Simulation summary

With r2SCAN, we obtain for Ni4B3 (Pnma) an energy of formation of -0.28 eV per atom. Measurements on Ni4B3 (Pnma) find a formation enthalpy of -179.1 kJ/mol (orthorhombic, 298 K).
Calculations on triclinic C₁₄H₉F₃N₃ (P-1, no. 2) with r2SCAN+rVV10 yield an energy of formation of -0.17 eV per atom.
Calculations on orthorhombic As₂CaPd (Cmcm, no. 63) with r2SCAN yield an energy of formation of -0.80 eV per atom.
With r2SCAN, we obtain for tetragonal Fe₄Ga₅Ni (P4/mmm, no. 123) (remark: doubtful: it includes the strain energy of another functional's geometry) an energy of formation of 0.02 eV per atom.
Calculations on tetragonal O₅Sc₄ (I4/m, no. 87) (without spin polarization) with r2SCAN yield an energy of formation of -3.48 eV per atom.
With r2SCAN+rVV10, we obtain for tetragonal Br₄I₂Rb₂Sn (I4/m, no. 87) an energy of formation of -1.26 eV per atom.
With r2SCAN+rVV10, we obtain for rhombohedral Ac₃PuRb₄Te₈ (R-3m, no. 166) an energy of formation of -1.68 eV per atom.
With r2SCAN, we obtain for monoclinic NNi₂Pr₆ (P2₁/c, no. 14) an energy of formation of -0.44 eV per atom.
Calculations on rock-salt OSr with BEEF-vdW yield an energy of formation of -2.83 eV per atom. Experimentally, it has a formation enthalpy of -592 kJ/mol (298 K, Kubaschewski thermochemical tables).
With r2SCAN, we obtain for orthorhombic Mg₃N₄U (Cmmm, no. 65) an energy of formation of -1.25 eV per atom.
With r2SCAN, we obtain for barite (BaO₄S) an energy of formation of -2.45 eV per atom. In the lab, it shows a formation enthalpy of -1473 kJ/mol (barite, 298 K).
With r2SCAN, we obtain for rhombohedral AgRh₂Y₄ (R-3m, no. 166) an energy of formation of -0.59 eV per atom.
With r2SCAN, we obtain for hexagonal Bi₃Ge₃Sc₁₀ (P-62m, no. 189) an energy of formation of -0.77 eV per atom.
Calculations on rhombohedral ordered Sn₀.₄Ge₀.₆ (R3m, no. 160) with LAK (remark: doubtful: it includes the strain energy of another functional's geometry) yield an energy of formation of 0.07 eV per atom.
Calculations on La8Ga2Ti2O19 (Pm) with r2SCAN yield an energy of formation of -3.40 eV per atom.
With r2SCAN, we obtain for rhombohedral C₃HfNbTa₂ (R3m, no. 160) an energy of formation of -0.69 eV per atom.
Calculations on monoclinic Cl₆Sr₂V (P2₁/c, no. 14) with r2SCAN yield an energy of formation of -2.47 eV per atom.
With PBEsol, we obtain for tetragonal Ag₄Mg₅Tl (P4/mmm, no. 123) an energy of formation of -0.21 eV per atom.
Calculations on tetragonal O₁₄Se₃Zn₄ (I-4, no. 82) with HSE06 yield an energy of formation of -0.88 eV per atom.
With rVV10, we obtain for Sc6Co4NiPd (I4/mmm) (remark: doubtful: it includes the strain energy of another functional's geometry) an energy of formation of -0.50 eV per atom.
With r2SCAN+rVV10, we obtain for monoclinic Pm₂Rb₃Te₆Tm (C2/m, no. 12) an energy of formation of -1.65 eV per atom.
Calculations on orthorhombic Ag₂BaS₄Si (I222, no. 23) with r2SCAN yield an energy of formation of -1.07 eV per atom.
Calculations on rhombohedral Au₁₂Ba₂Pd₅ (R-3m, no. 166) with r2SCAN yield an energy of formation of -0.37 eV per atom.
Calculations on orthorhombic Ce₃Rh₄Si₄ (Immm, no. 71) with r2SCAN yield an energy of formation of -1.07 eV per atom.
With HSE06, we obtain for Fe4Pd2Pt3 (Fmm2) (remark: doubtful: it includes the strain energy of another functional's geometry) an energy of formation of -0.39 eV per atom.
With r2SCAN, we obtain for Y2PdAu3 (Pmm2) an energy of formation of -0.82 eV per atom.
With revTPSS, we obtain for orthorhombic Al₂NiY (Cmcm, no. 63) an energy of formation of -0.64 eV per atom.
Calculations on orthorhombic YFeO3 (Pnma) with PBE yield an energy of formation of -2.42 eV per atom.
With r2SCAN, we obtain for a randomly mixed alloy of V₅S₃Se (I4/m, no. 87) an energy of formation of -1.02 eV per atom.
With r2SCAN, we obtain for Ba7Hg2Zn4Hf4O21 (I-4m2) an energy of formation of -2.66 eV per atom.
Calculations on Mg6S2Se3Te (Pm) with LDA (remark: doubtful: it includes the strain energy of another functional's geometry) yield an energy of formation of -1.18 eV per atom.
With LDA, we obtain for HgGa4P4Se (R3m) (remark: doubtful: it includes the strain energy of another functional's geometry) an energy of formation of -0.34 eV per atom.